Computed values

PtDyF₇ (P2₁/c) by DFT-r2SCAN → C46 -22.2 GPa
ordered Hg₀.₅Cd₀.₅Se₀.₅Te₀.₅ (I2₁2₁2₁) by DFT-PBEsol → mean atomic volume 31.4 Å³/atom
beta-MgSO₄ by DFT-r2SCAN → ν of the strongest IR band 1192 cm⁻¹, integrated IR intensity (strongest peak) 737 km/mol, total infrared intensity 3745 km/mol, maximum polar-mode LO frequency ωLO 1290 cm⁻¹
Li2AuVO2 (P-3m1) by DFT-r2SCAN → V-projected spin moment magnitude from a calculation with spin-orbit coupling 1.50 μB
Zn₆RuMg₂ (C2/m) by DFT-r2SCAN → Im ε_inter at ħω = 3 eV 16, Im ε_inter at ħω = 5 eV 5.9
Sn₂CuO₃ (P4mm) by MACE-MPA-0 (machine-learned potential) (remark: doubtful: it includes the strain energy of another functional's geometry) → ΔHf -1.11 eV per atom
Ta₃B₁.₅Ga₀.₅ (P4/mbm), chemically disordered alloy by DFT-r2SCAN → average NN distance d(B–B) 1.97 Å, average B–Ga bond length 2.16 Å, average NN distance d(Ga–Ga) 2.29 Å
Pt₂PdCr (P4/mmm) by DFT-r2SCAN → Im ε_inter at ħω = 0.5 eV 141, Im ε_inter at ħω = 0.75 eV 63, Im ε_inter at ħω = 1 eV 38, Im ε_inter at ħω = 1.25 eV 31, Im ε_inter at ħω = 1.5 eV 23, Im ε_inter at ħω = 2 eV 17
Co₃MnB₄ (Pm) by DFT-r2SCAN → maximum on-site magnetic moment 2.19 μB, saturation magnetization 0.42 T, Fermi-level spin polarization magnitude 64 %, energy gain of the FM state over the most stable alternative spin configuration 12 meV per magnetic atom [measured: Co0.75Mn0.25B (alloy, Pnma): saturation moment per atom = 0.2646 μB (VSM)]
NbLiO₂ (P6₃/mmc) by r²SCAN+rVV10 → ρ 5.80 g/cc, ΔE vs. competing phases -124 meV atom⁻¹, atomization energy per atom 6.18 eV per atom
Co₃Zr₂Si₄ (Cmce) by DFT-r2SCAN → free-carrier plasma energy without interband screening 2.93 eV, lowest principal unscreened plasma frequency 2.38 eV, lowest plasmon frequency 19.83 eV, solar absorptance αs (opaque) 48 %, visible light transmission (VLT) through a 10 nm film 29 %, spectral width of the hyperbolic regime 0.00 eV
HfTaP (Pnma) by DFT-r2SCAN → ΔHf -1.06 eV per atom
Hg₂Ba (P6/mmm) by DFT-r2SCAN → ΔHf -0.58 eV per atom
ordered Ba₁.₅Sr₃.₅In₂ (C2/m) by DFT-r2SCAN → ΔHf -0.34 eV per atom
hydrochlorothiazide form I (C₇H₈ClN₃O₄S₂) by r²SCAN+rVV10 → ΔE_hull 282 meV atom⁻¹, atomization energy per atom 4.57 eV per atom, ρ 1.75 g/cc
CaK₆I₈ (Fm3̄m) by r²SCAN+rVV10 → bulk modulus B 12 GPa
ZnCa₃O (Pm3̄m) by DFT-PBEsol → density of states within about 0.2 eV of the Fermi energy 0.667 states/eV per atom, modulus of rigidity (Hill average) 34.52 GPa, Hill-averaged Young's modulus 84.53 GPa, elastic stiffness c11 85.38 GPa, elastic stiffness c12 34.00 GPa, elastic stiffness c44 42.07 GPa
Al₂InP₂N (Imm2) by DFT-PBEsol → effective mass of electrons 0.16 m0
RbBSe₃ (P2₁/c), Cl incorporated on the Se sublattice, Wyckoff position 4e (0.04, 0.69, 0.86), at the chemical potential limit most favorable to the defect by r²SCAN+rVV10 with HSE06 band edges → E_form (EF at midgap) 1.40 eV
K5Mn2S6 (C2/c) by r²SCAN+rVV10 → manganese electric field gradient (Vzz) -3.16 ×10²¹ V/m², EFG asymmetry parameter η at the Mn site 0.52, modulus of the manganese nuclear quadrupole coupling e²Qq/h 25.2 MHz, highest-frequency Mn NQR line 7.21 MHz
Rh₃CuSr₂O₈ (Cm) by r²SCAN+U → copper electric field gradient (Vzz) -7.47 ×10²¹ V/m², EFG asymmetry parameter η at the Cu site 0.02, modulus of the copper nuclear quadrupole coupling e²Qq/h 39.8 MHz, highest-frequency Cu NQR line 19.9 MHz
Ga₆AuCa (P4/mmm) by optB86b-vdW (remark: doubtful: it includes the strain energy of another functional's geometry) → ΔHf -0.32 eV per atom
glassy Hf–La–Al–Ba–O (14 at.% Hf, 11.7 at.% La, 9.4 at.% Al, 2.6 at.% Ba and 62.3 at.% O) by r²SCAN+rVV10 (remark: a learned potential made the glass; this method failed its lab check; its conductivities tend to be low) → thermal conductivity at 600 K from Allen-Feldman theory 0.837 W/m·K
orthorhombic NbO₅P (Pnma) by DFT-r2SCAN → calculated electronic band gap 2.78 eV